Calculated properties

When alpha-chromium metal is calculated with rev-vdW-DF2, the spin moment per Cr atom is 0.76 μ_B. Experimentally, it has an ordered moment of 0.4 μB (for Cr, neutron diffraction).
We ran hybrid DFT (HSE06) on monoclinic NaLa2TlSe3S (space group Pm) and found that its calculated band gap is 2.23 eV.
When tetragonal V4Co4Zn3Cu (space group I4mm) is calculated with DFT (r2SCAN), the ρ is 8.081 g cm⁻³, the mean nearest-neighbour (NN) spacing is 2.437 Å, the unit-cell parameter a is 4.028 Å, the c lattice constant is 17.71 Å and the ⟨d_NN⟩ (Co site, 14-fold coordination) is 2.652 Å.
When a (001)-oriented surface of monoclinic Sr2Sn(OH)8 (space group P2_1/c) (terminated by half a plane of O4H2 over 2 H, from the bulk band edges) is calculated with DFT (r2SCAN), the surface electron affinity χ is 1.84 eV.
When cinnabar-type mercuric telluride is calculated with optB88-vdW, the volume per atom is 32.2 Å³/atom. Measurements on HgTe (F-43m) find a volume of 34.01 Å³/atom (diffraction).
When tetragonal CaFe2Al3 (space group P4/mmm) is calculated with DFT (LDA) (remark: doubtful: it relaxed to a cell whose proportions differ from the given one's by over 8%), the DOS within ~0.2 eV of E_F is 0.929 states/eV per atom, the spin polarization ratio near the Fermi energy is -49.40 % and the highest spin magnetic moment among all atomic sites is 0.485 μ_B.
We ran r2SCAN+rVV10 with HSE06 band edges on a film of cubic ScPt(111) on orthorhombic AlInN2(100) [wurtzite (11-20)], coincidence cell 2 (remark: this method failed a lab check: a barrier's change between two metals on one substrate) and found that its Schottky barrier to the conduction band is 0.739 eV and its Schottky barrier to the valence band is 1.78 eV.
When tetragonal AuHgCd (space group I4mm) is calculated with r2SCAN+rVV10, the ρ is 14.17 g cm⁻³, the E_coh is 2.03 eV per atom and the total DOS at the Fermi energy is 0.285 per eV per atom.